C$_{4}$H$_{4}$GaI$_{3}$N$_{2}$ [P-1, no. 2], biaxially strained by -3.6% in the (010) plane; HSE06+D3(BJ); theoretical band gap 3.21 eV
MgV5Ru6 [Immm]; DFT-r2SCAN; theoretical band gap 0.00 eV
Gd4Zr3O12 [P-1]; DFT-HSE06; theoretical band gap 5.74 eV
BaCa$_{4}$Te$_{3}$Se$_{2}$ [Cm, no. 8], biaxially strained by -1.2% in the (010) plane; DFT-r2SCAN; theoretical band gap 1.99 eV
Ca$_{4}$BiPO [I4mm, no. 107]; DFT-r2SCAN; theoretical band gap 1.44 eV
Pd$_{7}$Cu [Fmmm, no. 69]; HSE12s; theoretical band gap 0.00 eV
Ba$_{3}$HfTa$_{4}$O$_{15}$ [Pc, no. 7]; DFT-HSE06; theoretical band gap 3.87 eV
Tl$_{2}$AuI$_{3}$Br$_{2}$ [P-1, no. 2]; evGW0@r²SCAN; theoretical band gap 1.14 eV
Ni$_{3}$Co [P6$_{3}$/mmc, no. 194], biaxially strained by -1.2% in the (0001) plane; HISS; theoretical band gap 0.00 eV
C$_{16}$H$_{22}$N$_{2}$O$_{20}$P$_{4}$Zn$_{3}$ [P-1, no. 2]; DFT-HSE06; theoretical band gap 4.31 eV
C$_{4}$H$_{16}$Br$_{6}$N$_{2}$Sn [Pnnm, no. 58]; DFT-HSE06; theoretical band gap 2.83 eV
Mn$_{3}$Fe$_{2}$Nb(PO$_{4}$)$_{6}$ [P1, no. 1]; DFT-HSE06; theoretical band gap 1.69 eV
NaLiV$_{2}$Mo$_{2}$O$_{12}$ [P1, no. 1]; DFT-HSE06; theoretical band gap 3.44 eV
NpSi$_{2}$ [C2/c, no. 15], biaxially strained by +4.5% in the (001) plane; DFT-PBEsol; theoretical band gap 0.00 eV
ordered Cd$_{0.5}$Hg$_{0.5}$Te [P3m1, no. 156]; DFT-HSE06; theoretical band gap 0.58 eV
Hf$_{3}$VC$_{4}$ [Pmmm, no. 47]; DFT-r2SCAN; theoretical band gap 0.00 eV
RuNO$_{2}$F$_{6}$ [Cmmm, no. 65], at 3 gigapascals; rVV10 (remark: doubtful: it relaxed to a cell whose proportions differ from the given one's by over 8%); theoretical band gap 1.13 eV
Hf$_{2}$Sn [Cmmm, no. 65], biaxially strained by -1% in the (100) plane; HSEsol; theoretical band gap 0.00 eV
Mg$_{2}$CoIrP$_{2}$ [Ibam, no. 72]; DFT-HSE06; theoretical band gap 0.00 eV
Cu$_{2}$MoCl$_{6}$ [R-3, no. 148], biaxially strained by -1.5% in the (0001) plane; r²SCAN+D3(BJ); theoretical band gap 0.00 eV
SrMg$_{2}$Hg$_{6}$ [Immm, no. 71], lattice fixed to that of SrMg$_{2}$Zn$_{6}$; DFT-PBEsol; theoretical band gap 0.00 eV
Cu$_{2}$GaSe$_{2}$S [Cc, no. 9]; DFT-r2SCAN; theoretical band gap 0.00 eV
wolframite InTaO$_{4}$ [P2/c, no. 13], with r2SCAN cell and atomic positions; G₀W₀@r²SCAN; theoretical band gap 5.72 eV
Cr$_{3}$Se$_{3}$S [Cm, no. 8]; DFT-HSE06; theoretical band gap 0.00 eV
YAP (YAlO$_{3}$); r²SCAN+rVV10; theoretical band gap 6.24 eV
Zr$_{6}$AlGe [F4$_{1}$32, no. 210]; DFT-r2SCAN; theoretical band gap 0.00 eV
BaSnO$_{3}$ [R-3, no. 148]; DFT-PBEsol; theoretical band gap 2.84 eV [expt.: BaSnO3 (cubic perovskite, Pm-3m): band gap 2.95 eV (single crystal, optical transmission)]
LaMn2Au4 [I4/mmm]; DFT-r2SCAN; theoretical band gap 0.00 eV
MgTiAg$_{4}$ [Cmmm, no. 65]; DFT-PBEsol; theoretical band gap 0.00 eV
SrBr$_{2}$ [R-3m, no. 166]; r²SCAN0; theoretical band gap 6.50 eV
Eu$_{2}$Zn$_{2}$GeSi [P-6m2, no. 187]; DFT-HSE06; theoretical band gap 0.00 eV
CaLaPd$_{2}$Si$_{4}$ [Amm2, no. 38]; DFT-HSE06; theoretical band gap 0.00 eV